Calculated properties

| Crystal | Space group | Case | experimental value | Theory | Volume per atom [Å³/atom] |
|---|---|---|---|---|---|
| cubic GeHfO3 | Pm-3m | - | - | PET-OMAD-S (machine-learned potential) | 13.3 |
| tetragonal CaSc4Pd5 | P4/mmm | - | - | r²SCAN | 18.6 |
| PtCo4Ni | P3m1 | - | - | MACE-MPA-0 (machine-learned potential) | 12.1 |
| monoclinic Ba2LaNbO6 | C2/m | uniaxial strain ∥ [010]: -1% | unstrained Ba2LaNbO6 (C2/m): volume = 15.61 Å³/atom (300 K, diffraction) | r2SCAN+D3(BJ) | 16.0 |